Simulation summary

At the PW91 level, Li3In2 [R-3m] shows a ΔH_f of -0.32 eV atom⁻¹. In experiments on it, the formation enthalpy is -130.5 kJ/mol, or -0.2705 eV/atom (298 K, solution calorimetry in liquid tin).
At the GW (G0W0@PBE) level, antifluorite Be2C ((001) plane strained biaxially by +3%) shows a computed bandgap energy of 1.49 eV.
At the r²SCAN+rVV10 level, EuAlBS4 [I222] shows a magnetic moment of 1.00 μB per atom.
According to GGA-PBEsol, AlB2N2P [I-4m2] (ε = -3.6% along [100], all other strain components zero) has a nearest-neighbor distance averaged over all atoms of 1.737 Å, a shortest B–neighbor distance in the first coordination shell of 1.660 Å and a longest B bond length in the first coordination shell of 1.903 Å.